r2SCAN run on YPtAu [Cmcm] finished: mean atomic volume = 21 Å3/atom
rVV10 run on Lu2S3 [Pnma] finished: lowest zone-center optical phonon frequency (negative if imaginary) = 42.81 cm^-1
N12 run on In2Eu [Imma], with the lattice vectors of EuCd2 finished: density of electronic states g(E) within roughly 0.4 eV on either side of the Fermi level = 1.302 states/eV per atom, spin polarisation in the vicinity of the Fermi level = 58.58 %, largest single-site spin moment (m_max) = 6.660 Bohr magnetons
r2SCAN run on SnCo2P [Pmmn] finished: elastic constant C11 = 274 GPa, elastic constant C12 = 134 GPa, elastic constant C13 = 115 GPa, elastic constant C22 = 286 GPa, elastic constant C23 = 95.0 GPa, elastic constant C33 = 240 GPa
r2SCAN+rVV10 run on Cu3GeS4 [P-43m] finished: mean atomic volume = 18 Å3/atom; vs observed: Cu3GeS4 (C2/c): volume 28.57 Å³/atom (296 K, diffraction)
HSE06+D3 run on CdZn4O5 [Cmc21] finished: mean atomic volume = 12 Å3/atom
r2SCAN run on VCu2KS4 [Ama2] finished: vibrational free energy at 50 K = 39 meV atom⁻¹, vibrational free energy at 100 K = 35 meV atom⁻¹, vibrational free energy at 200 K = 16 meV atom⁻¹, vibrational free energy at 298 K = -12 meV atom⁻¹, vibrational free energy at 600 K = -139 meV atom⁻¹, vibrational free energy at 1000 K = -367 meV atom⁻¹
r2SCAN run on SrAgVO4 [P21/m] (remark: elastically unstable) finished: elastic constant C44 = -7.2 GPa, elastic constant C55 = 26.9 GPa, elastic constant C66 = 8.3 GPa, elastic constant C15 = -20.7 GPa, elastic constant C25 = -10.9 GPa, elastic constant C35 = 12.4 GPa
PBEsol run on Ni8ZrLaB2 [P6/mmm] finished: density of electronic states g(E) within roughly 0.4 eV on either side of the Fermi level = 0.598 states/eV per atom
r2SCAN+rVV10 run on Cd4AsP3 [P21] finished: mean atomic volume = 22 Å3/atom
MEAM (force field) run on V2Pd [Fd-3m] finished: lowest zone-center optical phonon frequency (negative if imaginary) = 178.8 cm^-1
r2SCAN run on petříčekite (copper diselenide) finished: electric field gradient (EFG) Vzz at copper nuclei = -1.21 ×10²¹ V/m², EFG asymmetry parameter η at the Cu site = 0.05, magnitude of e²qQ/h at the Cu site = 6.43 MHz, highest Cu NQR frequency = 3.22 MHz, electric field gradient (EFG) Vzz at selenium nuclei = 38.5 ×10²¹ V/m², EFG asymmetry parameter η at the Se site = 0.18
SCAN run on Ta2SiGe3 [Amm2] finished: density of electronic states g(E) within roughly 0.4 eV on either side of the Fermi level = 0.272 states/eV per atom
r2SCAN+rVV10 run on HfS2Br2 [P-1] finished: electron affinity (EA) of a single layer = 4.22 eV, monolayer thickness between outermost atomic centers = 3.97 Å, strain ε of the layer when freed from the bulk = 0.0 %, interlayer d-spacing of the bulk = 6.46 Å, min. interlayer contact length = 3.61 Å
r2SCAN+rVV10 run on PBr7 [Pnma], (011) surface, ending in Br over 2 Br finished: energy of filled surface states above the top of the valence band = 0.18 eV, direction-averaged surface stress (tensile positive) = 0.0 N/m
r2SCAN run on Ag4TeO5 [I4/m] finished: r2SCAN band gap before spin-orbit correction = 0.12 eV
r2SCAN+rVV10 run on Ag2KTe2 [P21/m], (111) surface finished: surface energy = 0.4 J/m²
r2SCAN+U run on WScF6 [R-3] finished: average on-site force constant of Sc = 315 N/m, average on-site force constant of W = 454 N/m, average on-site force constant of F = 127 N/m
PET-OMAD-S (machine-learned potential) run on SnGeS4 [I-4] finished: lowest zone-center optical phonon frequency (negative if imaginary) = 76.35 cm^-1
r2SCAN+U+rVV10 run on C5H12MnN2O9 [P-1] finished: K0 = 25 GPa
r2SCAN run on Lu2TlC [P63/mmc] finished: Fermi-level DOS projected onto Lu 5d orbitals (per eV per Lu atom) = 0.34, Fermi-level DOS projected onto Lu 4f orbitals (per eV per Lu atom) = 0.003, Fermi-level DOS projected onto Tl 6s orbitals (per eV per Tl atom) = 0.028, Fermi-level DOS projected onto Tl 6p orbitals (per eV per Tl atom) = 0.66, Fermi-level DOS projected onto C 2p orbitals (per eV per C atom) = 0.066
r2SCAN + SOC run on Ge2TeSe [Pm], electrons (remark: The undoped crystal's own electrons and holes change the coefficient by 10 μV/K or more up to 10¹⁸ per cm³ at 300 K, up to 10¹⁹ at 600 K and up to 10²⁰ at 900 K, and the second set's often at heavier doping and lower temperature too. Those values, of which some even have their sign reversed, hang on the gap, and on giving electrons and holes the same relaxation time. r2SCAN usually makes a gap too narrow. HSE06 gives these bands a gap of 0.11 eV) finished: maximum power factor per unit relaxation time (PF/τ) at 300 K = 8.0 ×10¹⁰ W/(m K² s), maximum power factor per unit relaxation time (PF/τ) at 600 K = 33 ×10¹⁰ W/(m K² s), maximum power factor per unit relaxation time (PF/τ) at 900 K = 75 ×10¹⁰ W/(m K² s)
r2SCAN + SOC run on Sn3BaTe4 [Cmmm] (remark: The undoped crystal's own electrons and holes change the coefficient by 10 μV/K or more up to 10¹⁸ per cm³ at 600 K and up to 10¹⁹ at 900 K, and the second set's often at heavier doping and lower temperature too. Those values, of which some even have their sign reversed, hang on the gap, and on giving electrons and holes the same relaxation time. r2SCAN usually makes a gap too narrow. HSE06 gives these bands a gap of 0.41 eV) finished: intrinsic Scc(300 K) = 265 uV/K, intrinsic Scc(600 K) = 136 uV/K, intrinsic Scc(900 K) = 28 uV/K
HSE06 + SOC run on Y6TeO12 [R-3], holes finished: absolute Seebeck coefficient S(T = 600 K) at doping level N = 1e+18 cm⁻³ = 825 uV/K, absolute Seebeck coefficient S(T = 600 K) at doping level N = 1e+19 cm⁻³ = 627 uV/K, absolute Seebeck coefficient S(T = 600 K) at doping level N = 1e+20 cm⁻³ = 429 uV/K, absolute Seebeck coefficient S(T = 600 K) at doping level N = 1e+21 cm⁻³ = 230 uV/K
HSE06 run on MoYO3 [Pnma] finished: calculated energy gap = 2.7 eV
r2SCAN with HSE06 band edges run on SbP5O14 [Pnma], substitutional fluorine on the oxygen site (FO), Wyckoff 4c, x = 0.47, y = 0.25, z = 0.17, in the chemical potential limit that most favors the defect (remark: further charges may be stable) finished: midgap formation energy = 0.44 eV
r2SCAN+rVV10 with HSE06 band edges run on orthorhombic MgTi2O5 (001) with a cubic C (110) overlayer finished: valence band offset (C relative to MgTi2O5) = 2.13 eV, conduction band offset (C relative to MgTi2O5) = 2.98 eV
MACE-MPA-0 (machine-learned potential) run on CdRhSr2N [P4/mmm], with the lattice vectors of Sr2RhZnN finished: VRH shear modulus G = 26.88 GPa, polycrystalline Young's modulus (Hill) = 69.57 GPa, elastic stiffness constant C11 = 93.71 GPa, elastic stiffness constant C12 = 8.55 GPa, elastic stiffness constant C13 = 42.59 GPa, elastic stiffness constant C33 = 183.0 GPa
r2SCAN run on Ga3Sc2Dy3O12 [P1] finished: mean atomic volume = 11 Å3/atom
r2SCAN+SOC run on V6HfP4 [P-6m2], neutral vanadium monovacancy (v_V) (11-fold site), 33-atom cell, chemical potentials of the pure elements (remark: doubtful: it includes the strain energy of another functional's geometry) finished: formation energy E_f = 2.5 eV
PBEsol run on AuPtRhLu [Pmmm] finished: lowest zone-center optical phonon frequency (negative if imaginary) = 99.84 cm^-1
r2SCAN run on SrP2TeO8 [P21/c] finished: E_f = -2.3 eV/atom